| Crystal | Symmetry | Theory | Remark | Energy of formation [eV/atom] | experimental value |
|---|---|---|---|---|---|
| Ba2EuSb2 | P-3m1 | PBEsol | - | -0.97 | - |
| CuHfF6 | Fm-3m | r²SCAN | - | -3.19 | - |
| trigonal Hf2Zr2S7Se | P3m1, trigonal | LDA | doubtful: it includes the strain energy of another functional's geometry | -1.64 | - |
| cubic Laves phase YRh2 | - | revPBE | - | -0.73 | formation enthalpy = -196.2 kJ/mol (powder, direct synthesis calorimetry at 1473 K) |
| hexagonal AgNiS2 | P63/mmc, hexagonal | PBEsol | - | -0.24 | - |
| tetragonal CeNI | P4/nmm, tetragonal | r2SCAN+rVV10 | - | -1.79 | - |
| monoclinic K2Na2NpO4 | C2/m, monoclinic | r²SCAN | - | -2.20 | - |
| cubic LaMn4As12 | Im-3, cubic | r²SCAN | - | -0.34 | - |